Computed values

We ran r2SCAN and r2SCAN+rVV10 on AlSbSe3 (Cmc21) and found that its total (electronic + ionic) dielectric constant is 21.2. When monoclinic Ca5AgO6 (C2/m) is calculated with r2SCAN and HSE06, the total (electronic + ionic) dielectric constant is 14.6. We ran r²SCAN on triclinic Ba(AsF6)F (P-1) and found that its total (electronic + ionic) dielectric constant is 7.3. When monoclinic Zn2FeTa2O8 (C2/c) is calculated with r2SCAN+U and HSE06, the total (electronic + ionic) dielectric constant is 17.4. We ran r²SCAN on monoclinic silica (C2) (+0.75% uniaxial strain along [100]) and found that its total (electronic + ionic) dielectric constant is 3.3. As measured, unstrained SiO2 (phase not stated) has a static permittivity of 3.9. When rhombohedral Na3Li(CN2)2 (R-3) is calculated with r²SCAN, the total (electronic + ionic) dielectric constant is 5.4. When zinc silicate phase III (+1% biaxial strain in the (010) plane, other dimensions held) is calculated with r²SCAN, the total (electronic + ionic) dielectric constant is 6.5. As measured, unstrained Zn2SiO4 (R-3) has a static permittivity of 6.6 (polycrystal, millimetre-wave dielectric measurement). When Ba2ErSbO6 (Fm-3m) is calculated with r2SCAN0, the total (electronic + ionic) dielectric constant is 18.7. When Zn3MoN4 (Pmn21) (-3% biaxial strain in the (001) plane) is calculated with r²SCAN, the total (electronic + ionic) dielectric constant is 13.1. When orthorhombic silicon disulfide (Pna21) is calculated with GGA-PBEsol, the total (electronic + ionic) dielectric constant is 8.3. We ran GGA-PBEsol on cubic boron arsenide (at 6 GPa) and found that its total (electronic + ionic) dielectric constant is 9.9. We ran r2SCAN+U and HSE06 on monoclinic Ca2Mn3O8 (C2/m) and found that its total (electronic + ionic) dielectric constant is 12.8. We ran GGA-PBEsol on 6H-perovskite Ba3MgSb2O9 and found that its total (electronic + ionic) dielectric constant is 20.8. Experiment gives Ba3MgSb2O9 (P63/mmc) a static permittivity of 21.5 (ceramic, at 5.1 GHz). We ran r2SCAN and HSE06 on Ag2Cu3F8 (C2/m) and found that its total (electronic + ionic) dielectric constant is 6.6. We ran r²SCAN on Ba2LaSbO6 (C2/m) and found that its total (electronic + ionic) dielectric constant is 21.9. In the lab, Ba2LaSbO6 (R-3) shows a static permittivity of 15.8 (polycrystal, resonant modes of a filled microwave cavity). We ran r²SCAN on triclinic Rb4SnO4 (P-1) and found that its total (electronic + ionic) dielectric constant is 8.0. We ran GGA-PBEsol on CdZn3W4O16 (P2) (-1% biaxial strain in the (100) plane) and found that its total (electronic + ionic) dielectric constant is 18.0. When cubic Rb2PbZnF6 (Fm-3m) (at 2.5 GPa) is calculated with r²SCAN, the total (electronic + ionic) dielectric constant is 12.4. We ran r²SCAN on wurtz-stannite MgCu2SiS4 (+0.5% biaxial strain in the (001) plane) and found that its total (electronic + ionic) dielectric constant is 8.1. We ran r2SCAN and r2SCAN+rVV10 on IO3 (P-1) and found that its total (electronic + ionic) dielectric constant is 20.6. When orthorhombic LaV3O9 (C2221) is calculated with r²SCAN, the total (electronic + ionic) dielectric constant is 10.5. We ran r2SCAN+U and HSE06 on triclinic MnAlO3 (P-1) and found that its total (electronic + ionic) dielectric constant is 12.1. When orthorhombic CaCrB3O7 (Cmme) is calculated with r2SCAN+U and HSE06, the total (electronic + ionic) dielectric constant is 11.1. When trigonal Ba3Sc2WO9 (P-3m1) is calculated with GGA-PBEsol, the total (electronic + ionic) dielectric constant is 38.0.